First-principles data

Ba3BiBr2 in Immm; a learned potential, harmonic, on a structure that the potential relaxed and DFT didn't; upper-to-lower edge frequency ratio of the lowest phonon band gap (machine-learning potential, 1 if no gap) 1; E_ZP (ML potential) 14.7 meV/atom; vibrational entropy at 298 K from a machine-learning potential 306.0 J/(mol K)
La2Pd12Sb7 in P-3; r2SCAN; formation energy relative to the convex hull 5 meV/atom; atomization energy per atom 4.26 eV per atom; DOS at E_F 0.33 per eV per atom; bare Sommerfeld coefficient 16.4 mJ/(mol K²); mass density 9.57 g/cc; formation energy E_f calculated with spin–orbit coupling (SOC) -0.683 eV per atom
Li2CaGdF8 in I-4; r2SCAN; formation energy relative to the convex hull 73 meV/atom; atomization energy per atom 4.88 eV per atom; DOS at E_F 0.67 per eV per atom; bare Sommerfeld coefficient 19.0 mJ/(mol K²); mass density 4.11 g/cc
V12NiSn3 in Pmmm; r2SCAN; formation energy relative to the convex hull 57 meV/atom; atomization energy per atom 4.50 eV per atom; DOS at E_F 0.91 per eV per atom; bare Sommerfeld coefficient 34.4 mJ/(mol K²); mass density 7.15 g/cc; formation energy E_f calculated with spin–orbit coupling (SOC) -0.096 eV per atom
CaAuAl in P-62m; r2SCAN; formation energy relative to the convex hull 53 meV/atom; atomization energy per atom 3.73 eV per atom; DOS at E_F 0.53 per eV per atom; bare Sommerfeld coefficient 3.75 mJ/(mol K²); mass density 6.87 g/cc; formation energy E_f calculated with spin–orbit coupling (SOC) -0.721 eV per atom
amorphous C59Si23N18 at 2.581 g/cm³; r2SCAN+rVV10 (remark: a learned potential made the glass); vibrational entropy (300 K) 0.978 k_B per atom; zero-point energy (ZPE) 132 meV/atom
Mo2Al3 in I4/mmm, +2.4% biaxial strain in the (001) plane; PBEsol+DMFT; Sommerfeld coefficient γ 6.650 mJ/(mol K²)
NdMg2Ag in Fm-3m; r2SCAN; formation energy relative to the convex hull 123 meV/atom; DOS at E_F 0.38 per eV per atom; bare Sommerfeld coefficient 3.64 mJ/(mol K²); mass density 5.50 g/cc
Ba8PtAgAu2 in P2/m; r2SCAN; formation energy relative to the convex hull 16 meV/atom; atomization energy per atom 3.14 eV per atom; DOS at E_F 0.78 per eV per atom; bare Sommerfeld coefficient 22.1 mJ/(mol K²); mass density 5.13 g/cc; formation energy E_f calculated with spin–orbit coupling (SOC) -0.489 eV per atom
NiRh2Se4 in Fd-3m; r2SCAN; formation energy relative to the convex hull 0.0 meV/atom; atomization energy per atom 4.15 eV per atom; DOS at E_F 0.39 per eV per atom; bare Sommerfeld coefficient 6.44 mJ/(mol K²); mass density 7.35 g/cc
La4IrSn8 in Pmm2; r2SCAN; formation energy relative to the convex hull 43 meV/atom; atomization energy per atom 4.48 eV per atom; DOS at E_F 0.51 per eV per atom; bare Sommerfeld coefficient 15.6 mJ/(mol K²); mass density 7.59 g/cc; formation energy E_f calculated with spin–orbit coupling (SOC) -0.715 eV per atom
IrSi3As3 in Cm; r2SCAN, harmonic, at constant volume; C_V(298 K) from r2SCAN harmonic phonons 150.5 J/(mol K)
Cu64Ti13P23 amorphous alloy (at.%); r2SCAN (remark: a learned potential made the glass; the alloy has partly unmixed); electronic density of states at the Fermi energy 0.35 per eV per atom; γ_bare 1.00 ×10⁻⁴ k_B/K per atom
Ca8Y7Bi8GaSe32 in Cm; r2SCAN, quasi-harmonic to first order, at constant pressure, with the electrons' part, if any; C_p(300 K) from r2SCAN 1366 J/(mol K)
Ni3Sn4 in C2/m; r2SCAN; lattice vibrational entropy at 50 K 26.6 J/(mol K); lattice vibrational entropy at 100 K 91.0 J/(mol K); lattice vibrational entropy at 200 K 190.4 J/(mol K); lattice vibrational entropy at 298 K 255.5 J/(mol K); lattice vibrational entropy at 600 K 375.2 J/(mol K); lattice vibrational entropy at 1000 K 463.4 J/(mol K); vs measured: standard entropy = 257.9 J/(mol K) (δ, 298 K)
Ba2Nd2Co4O11 in P2/m; r2SCAN+U; formation energy relative to the convex hull 17 meV/atom; DOS at E_F 0.11 per eV per atom; bare Sommerfeld coefficient 4.8 mJ/(mol K²); mass density 6.81 g/cc; total moment (4f moments not included) 0.00 μB per formula unit
Be5Sc in P6/mmm; r2SCAN; standard entropy at 298.15 K 74.28 J/(mol K)
orthorhombic Y2W3O12 in Pbcn; r2SCAN; lattice vibrational entropy at 50 K 65 J/(mol K); lattice vibrational entropy at 100 K 156 J/(mol K); lattice vibrational entropy at 200 K 313 J/(mol K); lattice vibrational entropy at 298 K 430 J/(mol K); lattice vibrational entropy at 600 K 678 J/(mol K); lattice vibrational entropy at 1000 K 882 J/(mol K)
hexagonal FeInO3 in P63/mmc; r2SCAN+U, quasi-harmonic to first order, at constant pressure, with the electrons' part, if any; constant-pressure heat capacity C_p at room temperature calculated with r2SCAN+U 98.5 J/(mol K)
PtBi3Te in P21/m; r2SCAN+rVV10; formation energy relative to the convex hull 103 meV/atom; atomization energy per atom 3.41 eV per atom; DOS at E_F 0.29 per eV per atom; bare Sommerfeld coefficient 3.45 mJ/(mol K²); mass density 10.86 g/cc; formation energy E_f calculated with spin–orbit coupling (SOC) -0.089 eV per atom
Ni2AgCu2 in I4mm; PBEsol+DMFT; Sommerfeld coefficient γ 24.735 mJ/(mol K²)
VSn2PtSe8 in P3m1, +0.8% uniaxial strain along [0001]; PBEsol+DMFT; Sommerfeld coefficient γ 60.68 mJ/(mol K²)
Mg2CdZn2Te5 in I-4m2; r2SCAN+rVV10, harmonic; r2SCAN zero-point vibrational energy 25.1 meV/atom; phonon entropy at 298 K calculated with r2SCAN 415 J/(mol K)
LaAl in Pbcm; r2SCAN; formation energy relative to the convex hull 0.0 meV/atom; atomization energy per atom 4.22 eV per atom; DOS at E_F 0.30 per eV per atom; bare Sommerfeld coefficient 1.44 mJ/(mol K²); mass density 5.16 g/cc; vs measured: LaAl (Cmcm): Sommerfeld coefficient = 2 mJ/(mol K²) (from the low-temperature heat capacity, on a single crystal); LaAl (Cmcm): density = 5.145 g/cm³ (X-ray density)
MgCrF6 in R-3; r2SCAN+U; lattice vibrational entropy at 50 K 9.6 J/(mol K); lattice vibrational entropy at 100 K 39.2 J/(mol K); lattice vibrational entropy at 200 K 108.0 J/(mol K); lattice vibrational entropy at 298 K 165.6 J/(mol K); lattice vibrational entropy at 600 K 288.0 J/(mol K); lattice vibrational entropy at 1000 K 386.4 J/(mol K)
ZrTc2 in Fd-3m; r2SCAN, harmonic, at constant volume; C_V(298 K) from r2SCAN harmonic phonons 71.4 J/(mol K)
Fe2Pt9Zn in P4/mmm; r2SCAN; formation energy relative to the convex hull 0.0 meV/atom; atomization energy per atom 5.49 eV per atom; DOS at E_F 0.76 per eV per atom; bare Sommerfeld coefficient 21.5 mJ/(mol K²); mass density 18.23 g/cc; formation energy E_f calculated with spin–orbit coupling (SOC) -0.308 eV per atom
Y3Sc2Cu3 in Immm; r2SCAN; formation energy relative to the convex hull 45 meV/atom; atomization energy per atom 4.17 eV per atom; DOS at E_F 0.85 per eV per atom; bare Sommerfeld coefficient 16.00 mJ/(mol K²); mass density 5.22 g/cc
Co2N in Pbcn; PBEsol+DMFT; Sommerfeld coefficient γ 12.537 mJ/(mol K²)
Ba2B2O5 in P-1; r2SCAN; constant-volume heat capacity at 50 K 44.1 J/(mol K); constant-volume heat capacity at 100 K 86.4 J/(mol K); constant-volume heat capacity at 200 K 127.8 J/(mol K); constant-volume heat capacity at 298 K 152.1 J/(mol K); constant-volume heat capacity at 600 K 192.6 J/(mol K); constant-volume heat capacity at 1000 K 210.6 J/(mol K)
MgZn2-type CaAl2; r2SCAN; formation energy relative to the convex hull 16 meV/atom; atomization energy per atom 3.44 eV per atom; DOS at E_F 0.44 per eV per atom; bare Sommerfeld coefficient 3.12 mJ/(mol K²); mass density 2.45 g/cc; vs measured: CaAl2 (Fd-3m): density = 2.405 g/cm³ (X-ray density)
La2YMg9 in R-3m; r2SCAN; formation energy relative to the convex hull 59 meV/atom; atomization energy per atom 2.36 eV per atom; DOS at E_F 0.75 per eV per atom; bare Sommerfeld coefficient 21.4 mJ/(mol K²); mass density 3.03 g/cc